compound; symmetry; case; method; result; experiment
cubic LiIrIn2; No. 225; -; GGA-PBEsol; "density of states within about 0.2 eV of the Fermi level 0.363 states/eV per atom; mean Fermi velocity 9.015 10⁵ m/s; shear modulus (Hill average) 43.71 GPa; Young's modulus (Hill average) 116.8 GPa; elastic constant C11 143.2 GPa; elastic constant C12 106.4 GPa"; -
orthorhombic TiSiO4 (titanium orthosilicate); No. 65; -; r²SCAN; magnetic moment 0.00 μB per atom; -
hexagonal TaSi2N4; No. 194; -; GGA-PBE; theoretical band gap 0.00 eV; -
tetragonal Ti3NbN4; No. 123; -; GFN1-xTB (tight binding); bulk modulus 250 GPa; -
MnP-type iron arsenide; -; -; r²SCAN; "largest atomic moment 2.02 μB; magnetisation 0.00 T; size of the spin polarisation at Fermi level 0.0 %; lead of parallel spins over the best other order -148 meV per magnetic atom"; ordered moment 0.5 μB (MnP type, for Fe, double helix magnetic order)
PrThSbTe; F-43m; -; r²SCAN+rVV10; formation energy -1.24 eV per atom; -
hexagonal RbBaSb; No. 194; temperature: 300; r²SCAN+rVV10; "lattice thermal conductivity in its best direction at 300 K by the Boltzmann equation in r2SCAN 1.33 W/(m K); lattice thermal conductivity in its worst direction at 300 K by the Boltzmann equation in r2SCAN 1.15 W/(m K); ratio of the best direction's lattice thermal conductivity to the worst's at 300 K by the Boltzmann equation in r2SCAN 1.16; mean lattice thermal conductivity with one isotope of each element at 300 K by the Boltzmann equation in r2SCAN 1.21 W/(m K); mean width of the phonons, as a share of their frequency, at 300 K by the Boltzmann equation in r2SCAN 2.7 %; share of the lattice thermal conductivity that is tunnelling between modes at 300 K by the Boltzmann equation in r2SCAN 7 %"; -
cubic LuIr2In; No. 225; -; r²SCAN; theoretical band gap 0.00 eV; -
monoclinic Nb2O5 (niobium(V) oxide); No. 10; -; r²SCAN; theoretical Kane energy of the transition across the least direct gap 0.01 eV; -
ScWC2; P63/mmc; -; anisotropic Eliashberg theory in PBEsol; superconducting temperature by anisotropic Eliashberg theory 34.2 K; -
hexagonal Lu2TlC; No. 194; -; r²SCAN; magnetic moment 0.00 μB per atom; -
orthorhombic HfPd; No. 62; -; time-dependent LDA; main peak of electron energy loss by TDDFT 19.5 eV; -
orthorhombic FeSbO4 (iron(III) antimonate); No. 30; -; r²SCAN+rVV10; "largest altermagnetic splitting 0.19 eV; mean altermagnetic splitting 0.040 eV; lead of the best altermagnetic order over the best other 3.3 meV per magnetic atom"; -
GaP (gallium(III) phosphide); -; at 0.5 GPa; MACE-MPA-0 (machine-learned potential); volume 20.8 Å³ per atom; GaP (F-43m) at ambient pressure: volume 20.24 Å³/atom (diffraction)
B2 CuPd; -; -; GGA-PBEsol; "density 10.87 g/cm³; mean distance to the nearest neighbour 2.565 Å; lattice constant a 2.962 Å; mean distance from the Cu site to its 8 nearest neighbours 2.565 Å"; a = 2.995 Å (CsCl type (B2))
c-boron nitride; -; -; rev-vdW-DF2; formation energy -1.36 eV per atom; formation enthalpy -266.1 kJ/mol, or -1.379 eV/atom (cubic (c-BN), 298 K)